{"formula": "ordered Ta0.5Nb0.5VO5", "sg": "No. 6", "case": "+1.2% biaxial strain in the (100) plane", "xc": "DFT (PBEsol)", "lowest zone-centre optic mode frequency (negative when imaginary) [cm-1]": 28.66, "mean high-frequency relative permittivity": 5.774, "n_avg (long-wavelength limit, mean over directions)": 2.403}
{"formula": "D022 Al3V", "case": "-2.4% uniaxial strain along [110]", "xc": "MACE-MPA-0 (machine-learned potential)", "lowest zone-centre optic mode frequency (negative when imaginary) [cm-1]": 204.4}
{"formula": "rocksalt CaSe", "case": "-1% biaxial strain in the (001) plane", "xc": "DFT (PBEsol)", "lowest zone-centre optic mode frequency (negative when imaginary) [cm-1]": 175.5, "average κL at 300 K [W/m-K]": 16.73, "basal-plane (⊥ c) lattice thermal conductivity at T = 300 K [W/m-K]": 17.58, "c-axis component of the lattice thermal conductivity tensor at 300 K [W/m-K]": 15.03, "lattice thermal conductivity (κxx + κyy + κzz)/3 at 300 K with one isotope per element [W/m-K]": 18.24}
{"formula": "Al2C2W3Zr", "sg": "No. 156", "xc": "DFT (PBEsol)", "lowest zone-centre optic mode frequency (negative when imaginary) [cm-1]": 63.61, "basal-plane resistivity due to electron-phonon scattering at 300 K [μΩ cm]": 17.97, "ρph(300 K) along c [μΩ cm]": 369.2, "λep": 0.362, "conduction-electron mean free path at 300 K [nm]": 7.219}
{"formula": "InAl2AsP2", "sg": "Cm", "xc": "PET-OMAD-S (machine-learned potential)", "lowest zone-centre optic mode frequency (negative when imaginary) [cm-1]": 72.56}
{"formula": "rocksalt SSr", "case": "+1.5% biaxial strain in the (111) plane", "xc": "DFT (PBEsol)", "lowest zone-centre optic mode frequency (negative when imaginary) [cm-1]": 175.4, "mean high-frequency relative permittivity": 4.812, "average κL at 300 K [W/m-K]": 10.87, "basal-plane (⊥ c) lattice thermal conductivity at T = 300 K [W/m-K]": 10.73, "c-axis component of the lattice thermal conductivity tensor at 300 K [W/m-K]": 11.13, "lattice thermal conductivity (κxx + κyy + κzz)/3 at 300 K with one isotope per element [W/m-K]": 10.95, "observed": "unstrained SSr (rock-salt, Fm-3m): electronic permittivity = 4.4"}
{"formula": "rocksalt CTi", "case": "+3.38% shear strain between [110] and [001]", "xc": "GFN1-xTB (tight binding)", "lowest zone-centre optic mode frequency (negative when imaginary) [cm-1]": 371.5}
{"formula": "NbCu2Ir", "sg": "P4/mmm", "xc": "PET-MAD-S 1.6 (machine-learned potential)", "lowest zone-centre optic mode frequency (negative when imaginary) [cm-1]": 96.42}
{"formula": "MoN2V", "sg": "No. 25", "xc": "PET-OMat-S (machine-learned potential)", "lowest zone-centre optic mode frequency (negative when imaginary) [cm-1]": 224.2}
{"formula": "C2Hf2NTa", "sg": "No. 156", "xc": "DFT (PBEsol)", "lowest zone-centre optic mode frequency (negative when imaginary) [cm-1]": 93.93, "basal-plane resistivity due to electron-phonon scattering at 300 K [μΩ cm]": 28.07, "ρph(300 K) along c [μΩ cm]": 30.86, "λep": 0.730, "conduction-electron mean free path at 300 K [nm]": 4.407}
{"formula": "TiNb2Al", "sg": "P4/mmm", "xc": "r2SCAN meta-GGA", "lowest zone-centre optic mode frequency (negative when imaginary) [cm-1]": 137.1}
{"formula": "tetragonal YC2", "sg": "I4/mmm", "case": "-3% uniaxial strain along [001]", "xc": "r2SCAN meta-GGA", "lowest zone-centre optic mode frequency (negative when imaginary) [cm-1]": 314.8}
{"formula": "CMgNi3", "sg": "No. 221", "case": "+2% biaxial strain in the (001) plane, other dimensions held", "xc": "PET-MAD-S 1.6 (machine-learned potential)", "lowest zone-centre optic mode frequency (negative when imaginary) [cm-1]": 148.2}
{"formula": "MoRuTi2", "sg": "No. 123", "xc": "SevenNet-l3i5 (machine-learned potential)", "lowest zone-centre optic mode frequency (negative when imaginary) [cm-1]": 145.7}
{"formula": "AsB2N", "sg": "No. 115", "case": "at 9 GPa", "xc": "DFT (PBEsol)", "lowest zone-centre optic mode frequency (negative when imaginary) [cm-1]": 300.6}
{"formula": "hexagonal Li3P", "sg": "P63/mmc", "xc": "DFT (PBEsol)", "lowest zone-centre optic mode frequency (negative when imaginary) [cm-1]": 132.2}
{"formula": "magnesite (MgCO3)", "sg": "R-3c", "case": "+1.6% biaxial strain in the (10-10) plane", "xc": "DFT (PBEsol)", "lowest zone-centre optic mode frequency (negative when imaginary) [cm-1]": 200.5, "average κL at 300 K [W/m-K]": 13.15, "basal-plane (⊥ c) lattice thermal conductivity at T = 300 K [W/m-K]": 13.31, "c-axis component of the lattice thermal conductivity tensor at 300 K [W/m-K]": 12.83, "lattice thermal conductivity (κxx + κyy + κzz)/3 at 300 K with one isotope per element [W/m-K]": 13.43, "observed": "unstrained MgCO3 (R-3c): thermal conductivity = 7.32 W/(m K) (polycrystal, 99% dense, 308 K, steady state); unstrained MgCO3 (magnesite, R-3c): thermal conductivity = 5.83 W/(m K) (polycrystal, 298 K), thermal conductivity = 5.84 W/(m K) (293 K)"}
{"formula": "KNa2PS4", "sg": "No. 121", "xc": "DFT (PBE)", "lowest zone-centre optic mode frequency (negative when imaginary) [cm-1]": 67.69, "mean high-frequency relative permittivity": 3.538, "n_avg (long-wavelength limit, mean over directions)": 1.881, "birefringence (ne − no)": 0.000}
{"formula": "CrB-type BNb", "xc": "SevenNet-0 (machine-learned potential)", "lowest zone-centre optic mode frequency (negative when imaginary) [cm-1]": 131.0}
{"formula": "hcp Cd", "sg": "No. 194", "xc": "PET-OMAD-S (machine-learned potential)", "lowest zone-centre optic mode frequency (negative when imaginary) [cm-1]": 31.80}
{"formula": "GeBi4Te7", "sg": "P-3m1", "case": "at 4 GPa", "xc": "GFN1-xTB (tight binding)", "lowest zone-centre optic mode frequency (negative when imaginary) [cm-1]": -145.2}
{"formula": "AlNbRhRu", "sg": "No. 99", "xc": "DFT (PBEsol)", "lowest zone-centre optic mode frequency (negative when imaginary) [cm-1]": 134.4}
{"formula": "Pt5SiZn", "sg": "No. 123", "xc": "MACE-MPA-0 (machine-learned potential)", "lowest zone-centre optic mode frequency (negative when imaginary) [cm-1]": 58.37}
{"formula": "N3Na", "sg": "No. 166", "case": "at 9 GPa", "xc": "DFT (PBEsol)", "lowest zone-centre optic mode frequency (negative when imaginary) [cm-1]": 153.1}
{"formula": "YGaN2", "sg": "P3m1", "xc": "MACE-MPA-0 (machine-learned potential)", "lowest zone-centre optic mode frequency (negative when imaginary) [cm-1]": 122.3}
{"formula": "AuCd", "sg": "No. 194", "xc": "RPBE", "lowest zone-centre optic mode frequency (negative when imaginary) [cm-1]": 78.70}
{"formula": "Ga2InO6Sc", "sg": "No. 146", "xc": "MACE-MPA-0+D3(BJ) (machine-learned potential)", "lowest zone-centre optic mode frequency (negative when imaginary) [cm-1]": 146.4}
{"formula": "AuCuSn2", "sg": "P-3m1", "xc": "SevenNet-0 (machine-learned potential)", "lowest zone-centre optic mode frequency (negative when imaginary) [cm-1]": 56.93}
{"formula": "La3YN", "sg": "Pm-3m", "xc": "r2SCAN meta-GGA", "lowest zone-centre optic mode frequency (negative when imaginary) [cm-1]": 79.44, "λep": 0.819, "conduction-electron mean free path at 300 K [nm]": 2.419}
{"formula": "L1₁-ordered CuPt", "case": "+2% biaxial strain in the (0001) plane", "xc": "r2SCAN meta-GGA", "lowest zone-centre optic mode frequency (negative when imaginary) [cm-1]": 118.1}
{"formula": "CGe3", "sg": "No. 115", "xc": "revPBE", "lowest zone-centre optic mode frequency (negative when imaginary) [cm-1]": 101.6}
{"formula": "marcasite-type OsP2", "xc": "DFT (PBEsol)", "lowest zone-centre optic mode frequency (negative when imaginary) [cm-1]": 155.5, "average κL at 300 K [W/m-K]": 43.99, "lattice thermal conductivity (κxx + κyy + κzz)/3 at 300 K with one isotope per element [W/m-K]": 44.95}